Simulation summary

trigonal CaRe2O8 [P-3m1] (on the lattice of CaMn2O8) was studied in DFT-LDA, where its lowest optical phonon at the zone centre (negative if imaginary) equals -63.60 cm⁻¹.
Within DFT (PBEsol), orthorhombic Ba3CaTe4 [Cmmm] (+1% biaxial strain in the (001) plane) is found to have a lowest optical phonon at the zone centre (negative if imaginary) of 42.04 cm⁻¹, a mean electronic relative permittivity of 6.416 and a long-wavelength refractive index (mean over directions) of 2.533.
Positive charge carriers (holes) in monoclinic SrZrGeO5 [C2/c] was studied in HSE06 with spin–orbit coupling, where its Seebeck coefficient at 600 K (doping 1e+18 per cm³) equals 752 μV/K, its Seebeck coefficient at 600 K (doping 1e+19 per cm³) equals 554 μV/K, its Seebeck coefficient at 600 K (doping 1e+20 per cm³) equals 355 μV/K and its Seebeck coefficient at 600 K (doping 1e+21 per cm³) equals 158 μV/K.
Within r2SCAN meta-GGA, ScFeIr [Imma] is found to have a net magnetic moment of 0.85 μB/atom.
Within r2SCAN meta-GGA, 9R-BaRuO3 is found to have a nearest neighbours (Ru–O) of 1.98 Å and a nearest neighbours (Ba–O) of 2.89 Å.
Within r2SCAN meta-GGA, NbRuPdPt [Pmmm] is found to have an absorption of a small sphere in water (400 to 700 nm) of 7.7 μm²/μm³ and an absorption of a small sphere in water (700 to 1350 nm) of 2.4 μm²/μm³.
Within r2SCAN+rVV10, a film of face-centered cubic Pd(111) on bcc Cr(111) is found to have a work of separation of 4.32 J/m², a shortest distance across of 2.47 Å and a contact potential of 1.59 eV.
Within r2SCAN meta-GGA, K3Nb3O6(BO3)2 [P31m] is found to have a highest phonon frequency of 1408 cm-1, a highest longitudinal phonon frequency at gamma of 1408 cm-1, a mean phonon frequency of 409 cm-1, a Debye temperature of the mean phonon frequency of 785 K, a widest phonon gap of 156 cm-1 and a zero point energy of 76.1 meV/atom.
Within rev-vdW-DF2, Bi2O2Se [I4/mmm] is found to have a formation energy of -1.07 eV/atom. Experimentally, it has a formation enthalpy of -437.7 kJ/mol, or -0.9072 eV/atom (298 K, temperature dependence of measured decomposition pressure).
Within r2SCAN meta-GGA, RuBiAs [P21/c] is found to have a colour CIELAB (L*) of 75, a colour CIELAB (a*) of 1, a colour CIELAB (b*) of -1 and a colour CIELAB (C*) of 2.
amorphous Al50Si30Y20 oxide was studied in r2SCAN+rVV10 (remark: a learned potential made the glass), where its mean Born charge (Al) equals 2.70 e, its mean Born charge (O) equals -1.83 e, its mean Born charge (Si) equals 3.17 e and its mean Born charge (Y) equals 3.62 e.
Within r2SCAN meta-GGA, tetragonal MgAuSb [I-4c2] is found to have a formation energy of -0.35 eV/atom.
Within r2SCAN+rVV10, a film of cubic LaPb3(110) on orthorhombic Sc2Se3(001) (remark: this method failed a lab check: work of separation) is found to have a work of separation of 0.90 J/m².
Within r2SCAN meta-GGA, orthorhombic Ca3Pd2Si2 [Pbcm] is found to have a nearest neighbours (Pd–Si) of 2.51 Å, a nearest neighbours (Ca–Si) of 2.98 Å and a nearest neighbours (Ca–Pd) of 3.00 Å.
Within r2SCAN meta-GGA, MgZr3O [Cmcm] is found to have a phonon-limited resistivity at 300 K along the best direction in r2SCAN, with any correction for spin-orbit coupling of 29.08 μΩ cm.
Within r2SCAN+rVV10, rhombohedral Sr8PtN4 [R-3m] is found to have a states at the Fermi level per eV per atom of its element (Sr 4d) of 0.097, a states at the Fermi level per eV per atom of its element (Pt 5d) of 0.044 and a states at the Fermi level per eV per atom of its element (N 2p) of 0.074.
tetragonal Y4AgZn3 [P4/mmm] was studied in r2SCAN meta-GGA, where its resistivity times mean free path along worst axis equals 17.3 ×10⁻¹⁶ Ω m².
The (40-1) surface of monoclinic Bi2Se3 [C2/m] (top layer Se, then Bi, Se, Bi and Se) was studied in r2SCAN+rVV10, where its surface energy equals 0.30 J/m2.
orthorhombic ScHfAg6 [Pmm2] was studied in r2SCAN meta-GGA, where its interband ε2 (3 eV) equals 8.6 and its interband ε2 (5 eV) equals 7.1.
Within r2SCAN meta-GGA, Ca3C3Se [P-6m2] is found to have a hole mass (in the ab plane) of 0.83 m_e and a hole mass (along c) of 0.88 m_e.
Within r2SCAN+rVV10, triclinic C9H10N4O2S [P-1] is found to have an electron mass (at 19° from [1−11]) of 5.7 m_e, an electron mass (at 29° from the normal to the bc plane) of 8.2 m_e and an electron mass (at 12° from b) of 20 m_e.
ullmannite-type PdSbTe was studied in r2SCAN meta-GGA, where its colour CIELAB (L*) equals 77, its colour CIELAB (a*) equals 2, its colour CIELAB (b*) equals -7 and its colour CIELAB (C*) equals 7.
Within r2SCAN meta-GGA, Ta4VRu3 [P4/mmm] is found to have a colour CIELAB (L*) of 81, a colour CIELAB (a*) of 2, a colour CIELAB (b*) of 1 and a colour CIELAB (C*) of 2.
Within r2SCAN, without spin-orbit coupling, over all directions, monoclinic BaSi2O5 is found to have a mean electron effective mass of 0.49 m_e.